Q: What does DFT-PBEsol give for Ti5Ta3N8 (Im-3m) (compare: mixture)?
A: The band gap calculated with the PBEsol functional is 0.00 eV.

Task: estimate the hybrid DFT (HSE06) result for MnGaAlSe4 (I-4).
Answer: computed VBM–CBM gap 2.97 eV

Q: What does DFT (LDA) give for Al4Zr2C5 (R-3m)?
A: The average DOS within approximately ±0.4 eV of the Fermi level is 0.174 states/eV per atom.

Q: What does DFT (r2SCAN) give for Cu15Ga (P4/mmm)?
A: The formation enthalpy is -0.02 eV atom⁻¹.

Q: What does hybrid DFT (HSE06) give for zircon-type terbium chromate(V) (remark: 4f levels left out)?
A: The computed smallest direct gap is 2.33 eV and the computed band gap with SOC is 2.01 eV.

Q: What does r2SCAN+SOC give for Ni9GaSi2 (P4/mmm)?
A: The magnetic polarization J (spin only) is 0.13 T.

Q: What does r2SCAN+rVV10 shifted to the HSE06 gap give for RbCeZnTe3 (Cmcm)?
A: The refractive index along the a axis at 589 nm is 2.57, the index of refraction along b at a wavelength of 589 nm is 2.41 and the index of refraction for c-polarized light (589 nm) is 2.58.

Task: estimate the DFT (r2SCAN) result for Ca6Al7 (R-3m).
Answer: σ_abs/V for a small spherical nanoparticle in water at λ = 400–700 nm 22 μm²/μm³ and σ_abs/V for a small spherical nanoparticle in water at λ = 700–1350 nm 4.7 μm²/μm³

Q: What does r2SCAN+rVV10 give for Rb3Nb6SBr17 (C2/c)?
A: The conduction-band effective mass is 2.50 m₀.

Q: What does r2SCAN+rVV10 give for NpI4 (C2/c)?
A: The electron effective mass at 20° from [101] is 17 m₀ and the electron effective mass along the b axis is 28 m₀.

Q: What does hybrid DFT (HSE06) give for Ca10Ge16B6O51 (Pba2)?
A: The a is 15.129 angstrom, the unit-cell parameter b is 26.404 angstrom and the lattice constant c is 4.727 angstrom.

Task: estimate the DFT (r2SCAN) result for Pd5Si (C2/m).
Answer: minimum Pd–Si interatomic distance 2.34 angstrom

Q: What does DFT-PBEsol give for WCoRu3 (Cm) (-0.5% [001] uniaxial strain)?
A: The volume is 13.2 Å^3/atom.

Q: What does r2SCAN with HSE06 band edges give for beryllium on the aluminum site in tetragonal dialuminum trisulfide (reduced coordinates (0, 0.25, 0.2), position 8e) (remark: further charges may be stable)?
A: The number of unpaired spins in charge state 0 is 1 and the number of unpaired spins in charge state -1 is 0.00.

Q: What does r2SCAN+rVV10 give for Rb3Mg2Br2Cl5 (I4/mmm)?
A: The minimum Mg–Cl interatomic distance is 2.49 angstrom, the minimum Mg–Br interatomic distance is 2.66 angstrom and the minimum Rb–Cl interatomic distance is 3.41 angstrom.

Task: estimate the r2SCAN shifted to the HSE06 gap result for BaCuScSeS2 (Cmcm).
Answer: computed energy difference ΔE (absorption onset minus band gap) 0.76 eV, direct absorption onset at α = 10 μm⁻¹ 3.06 eV, α_dir(589 nm) 0.58 per μm and limiting efficiency of a 0.5-micrometre-thick solar cell based on the direct absorption spectrum 13.9 %

Q: What does MS2 give for a sheet of CdI2?
A: The orientationally averaged effective hole mass (harmonic average) is 0.898 m₀.

Q: What does DFT (r2SCAN) give for Heusler Co2HfSn?
A: The volume is 15.1 Å^3/atom.
When Co2HfSn (Fm-3m) is measured, the volume is 15.03 Å³/atom (diffraction).

Task: estimate the DFT (r2SCAN) result for Ca2PdGe (P21/m).
Answer: Vzz(Pd) -19.4 ×10²¹ V/m², asymmetry parameter of the electric field gradient at Pd 0.14, Pd NQCC (absolute value) 310 MHz, Pd NQR frequency ν_NQR (highest line) 92.5 MHz, Vzz(Ge) 3.68 ×10²¹ V/m² and asymmetry parameter of the electric field gradient at Ge 0.39

Task: estimate the DFT (r2SCAN) result for LaY2ScS4 (P2/m).
Answer: Sc NQCC (absolute value) 1.41 MHz and Sc NQR frequency ν_NQR (highest line) 0.298 MHz

Q: What does DFT (r2SCAN) give for Fe2ZnAl (Cmmm)?
A: The volume is 12.7 Å^3/atom.

Q: What does r2SCAN with HSE06 band edges give for a crystalline Pt gate electrode on a-ZrO2 (remark: a learned potential made the glass; doubtful)?
A: The ΦBp is 2.603 eV.

Task: estimate the r2SCAN+rVV10 result for Sc2Br2Cl (C2/m).
Answer: hull distance 2 meV/atom, cohesive energy per atom 4.32 eV atom⁻¹ and density ρ 3.55 g/cm3

Task: estimate the r2SCAN+rVV10 result for Cs3AgHg2Cl8 (P-3m1).
Answer: hull distance 32 meV/atom, cohesive energy per atom 2.72 eV atom⁻¹, density ρ 4.40 g/cm3 and SOC-corrected formation energy -1.474 eV atom⁻¹